Al$_9$MgPd$_3$ (No. 12) by DFT (r2SCAN) => E_above_hull 67 meV atom⁻¹, atomisation energy per atom 3.98 eV/atom, total DOS at the Fermi energy 0.25 per eV per atom, unrenormalized Sommerfeld coefficient γ$_0$ 7.5 mJ/(mol K²), theoretical density 4.66 g/cm³
Bi$_2$ClO$_4$Tm (No. 123) by DFT (r2SCAN) => entropy of lattice vibrations at 50 K 24.0 J/(mol K), entropy of lattice vibrations at 100 K 72.0 J/(mol K), entropy of lattice vibrations at 200 K 155.2 J/(mol K), entropy of lattice vibrations at 298 K 218.4 J/(mol K), entropy of lattice vibrations at 600 K 345.6 J/(mol K), entropy of lattice vibrations at 1000 K 444.8 J/(mol K)
GeNaO$_5$Tc (No. 15) by DFT (r2SCAN) => E_above_hull 44 meV atom⁻¹, atomisation energy per atom 4.95 eV/atom, total DOS at the Fermi energy 0.06 per eV per atom, unrenormalized Sommerfeld coefficient γ$_0$ 1.20 mJ/(mol K²), theoretical density 4.65 g/cm³
CoNi$_2$V (No. 123) by DFT (r2SCAN) => E_above_hull 49 meV atom⁻¹, atomisation energy per atom 4.80 eV/atom, total DOS at the Fermi energy 0.60 per eV per atom, unrenormalized Sommerfeld coefficient γ$_0$ 5.60 mJ/(mol K²), theoretical density 8.68 g/cm³
AuInNiSn (No. 156), -0.75% (11$\bar{2}$0) biaxial strain by PBEsol+DMFT => electronic specific heat coefficient 5.296 mJ/(mol K²)
SnTi$_3$, slab model of the (110) surface, slab thickness of about 10 Å by PBEsol+DMFT => electronic specific heat coefficient 16.456 mJ/(mol K²)
ThCu2 (P6/mmm) by DFT (r2SCAN) => entropy of lattice vibrations at 50 K 19.5 J/(mol K), entropy of lattice vibrations at 100 K 52.2 J/(mol K), entropy of lattice vibrations at 200 K 97.5 J/(mol K), entropy of lattice vibrations at 298 K 126.0 J/(mol K), entropy of lattice vibrations at 600 K 177.3 J/(mol K), entropy of lattice vibrations at 1000 K 215.4 J/(mol K)
In$_4$La$_3$Si (No. 140) by DFT (r2SCAN) => E_above_hull 40 meV atom⁻¹, atomisation energy per atom 3.93 eV/atom, total DOS at the Fermi energy 0.70 per eV per atom, unrenormalized Sommerfeld coefficient γ$_0$ 13.20 mJ/(mol K²), theoretical density 6.58 g/cm³
Nb2Mo4Zn3C3 (C2/c) by DFT (r2SCAN) => E_above_hull 95 meV atom⁻¹, atomisation energy per atom 5.41 eV/atom, total DOS at the Fermi energy 0.46 per eV per atom, unrenormalized Sommerfeld coefficient γ$_0$ 13.1 mJ/(mol K²), theoretical density 8.20 g/cm³
InGaBi (P21/m) by r2SCAN+rVV10 => E_above_hull 83 meV atom⁻¹, atomisation energy per atom 2.69 eV/atom, total DOS at the Fermi energy 0.42 per eV per atom, unrenormalized Sommerfeld coefficient γ$_0$ 2.94 mJ/(mol K²), theoretical density 8.41 g/cm³, ΔE$_f$ with SOC 0.066 eV/atom
AlMgRh$_2$ (No. 123) by DFT (r2SCAN) => E_above_hull 15 meV atom⁻¹, atomisation energy per atom 4.92 eV/atom, total DOS at the Fermi energy 0.29 per eV per atom, unrenormalized Sommerfeld coefficient γ$_0$ 2.76 mJ/(mol K²), theoretical density 7.74 g/cm³
TiNiPdAl (F-43m) by DFT (r2SCAN) => E_above_hull 40 meV atom⁻¹, atomisation energy per atom 4.92 eV/atom, total DOS at the Fermi energy 0.83 per eV per atom, unrenormalized Sommerfeld coefficient γ$_0$ 7.80 mJ/(mol K²), theoretical density 7.21 g/cm³
MnNiS$_4$ (No. 74) by DFT (r2SCAN) => E_above_hull 80 meV atom⁻¹, atomisation energy per atom 3.81 eV/atom, total DOS at the Fermi energy 0.10 per eV per atom, unrenormalized Sommerfeld coefficient γ$_0$ 1.38 mJ/(mol K²), theoretical density 3.75 g/cm³
Ba$_2$Ga$_4$Sr$_3$ (No. 14) by DFT (r2SCAN) => E_above_hull 37 meV atom⁻¹, atomisation energy per atom 2.73 eV/atom, total DOS at the Fermi energy 0.64 per eV per atom, unrenormalized Sommerfeld coefficient γ$_0$ 13.50 mJ/(mol K²), theoretical density 4.15 g/cm³
B$_2$NbTa (No. 26) by PBEsol+DMFT => electronic specific heat coefficient 2.012 mJ/(mol K²)
AgGa$_2$Mg (No. 123) by DFT (r2SCAN) => E_above_hull 62 meV atom⁻¹, atomisation energy per atom 2.63 eV/atom, total DOS at the Fermi energy 0.31 per eV per atom, unrenormalized Sommerfeld coefficient γ$_0$ 2.88 mJ/(mol K²), theoretical density 6.46 g/cm³
RhSc$_3$ (No. 71) by DFT (r2SCAN) => E_above_hull 32 meV atom⁻¹, atomisation energy per atom 4.91 eV/atom, total DOS at the Fermi energy 0.85 per eV per atom, unrenormalized Sommerfeld coefficient γ$_0$ 7.96 mJ/(mol K²), theoretical density 4.83 g/cm³
AlAu$_4$CaSc$_2$ (No. 166) by DFT (r2SCAN) => E_above_hull 89 meV atom⁻¹, atomisation energy per atom 4.19 eV/atom, total DOS at the Fermi energy 0.37 per eV per atom, unrenormalized Sommerfeld coefficient γ$_0$ 6.96 mJ/(mol K²), theoretical density 9.95 g/cm³, ΔE$_f$ with SOC -0.786 eV/atom
InMn$_2$Y (No. 160) by PBEsol+DMFT => electronic specific heat coefficient 18.352 mJ/(mol K²)
CuPd$_4$Se (No. 12) by PBEsol+DMFT => electronic specific heat coefficient 7.788 mJ/(mol K²)
AuGa$_2$Zn (No. 11) by DFT (r2SCAN) => E_above_hull 68 meV atom⁻¹, atomisation energy per atom 2.75 eV/atom, total DOS at the Fermi energy 0.25 per eV per atom, unrenormalized Sommerfeld coefficient γ$_0$ 2.36 mJ/(mol K²), theoretical density 9.60 g/cm³, ΔE$_f$ with SOC -0.124 eV/atom
AsFeHf (No. 62) by DFT (r2SCAN) => E_above_hull 103 meV atom⁻¹, atomisation energy per atom 5.30 eV/atom, total DOS at the Fermi energy 0.39 per eV per atom, unrenormalized Sommerfeld coefficient γ$_0$ 2.76 mJ/(mol K²), theoretical density 11.04 g/cm³, ΔE$_f$ with SOC -0.664 eV/atom
HfN$_2$Zr (No. 59) by PET-OMAD-S (machine-learned potential) => frequency of the lowest Γ-point optical mode (negative values denote imaginary frequencies) 123.9 cm^-1, isotropically averaged linear thermal expansion coefficient (TEC) at 300 K 6.329 ppm/°C, mean Gruneisen parameter ⟨γ⟩ (300 K) 1.729, heat capacity at 300 K under constant pressure 78.96 J/(mol K), entropy S at T = 298.15 K 83.00 J/(mol K)
Ca2Ag5Ga5 (Pmmm) by DFT (r2SCAN) => E_above_hull 62 meV atom⁻¹, atomisation energy per atom 2.99 eV/atom, total DOS at the Fermi energy 0.31 per eV per atom, unrenormalized Sommerfeld coefficient γ$_0$ 8.9 mJ/(mol K²), theoretical density 6.94 g/cm³
Al$_4$Co$_3$Cu (No. 10), uniaxial [001] strain of +3.6% by PBEsol+DMFT => electronic specific heat coefficient 14.328 mJ/(mol K²)
LaNi$_2$P$_2$ (No. 139), +2% (001) biaxial strain by PBEsol+DMFT => electronic specific heat coefficient 5.105 mJ/(mol K²) [lab value: LaNi2P2 (I4/mmm): Sommerfeld coefficient 7.4 mJ/(mol K²) (at low temperatures, from the heat capacity, on a polycrystal)]
AlMn$_8$V$_3$ (No. 156) by DFT (r2SCAN) => E_above_hull 242 meV atom⁻¹, atomisation energy per atom 3.58 eV/atom, total DOS at the Fermi energy 0.76 per eV per atom, unrenormalized Sommerfeld coefficient γ$_0$ 21.6 mJ/(mol K²), theoretical density 6.50 g/cm³
Ag$_6$SiZn$_2$ (No. 44) by r2SCAN, quasi-harmonic to first order, at constant pressure, with the electrons' part, if any => heat capacity at constant pressure at 300 K (r2SCAN) 229.5 J/(mol K)
AlRuSc$_2$ (No. 123), at 1.5 gigapascals by PBEsol+DMFT => electronic specific heat coefficient 3.964 mJ/(mol K²)
CaRh4Ge6 (I-42m) by DFT (r2SCAN) => E_above_hull 22 meV atom⁻¹, atomisation energy per atom 4.86 eV/atom, total DOS at the Fermi energy 0.17 per eV per atom, unrenormalized Sommerfeld coefficient γ$_0$ 4.4 mJ/(mol K²), theoretical density 7.66 g/cm³
PtSe$_6$SnTi (No. 156), +2.4% (0001) biaxial strain by PBEsol+DMFT => electronic specific heat coefficient 3.942 mJ/(mol K²)
In$_2$Sn$_5$ (No. 71) by DFT (r2SCAN) => E_above_hull 153 meV atom⁻¹, atomisation energy per atom 2.86 eV/atom, total DOS at the Fermi energy 0.48 per eV per atom, unrenormalized Sommerfeld coefficient γ$_0$ 7.91 mJ/(mol K²), theoretical density 7.07 g/cm³, ΔE$_f$ with SOC 0.156 eV/atom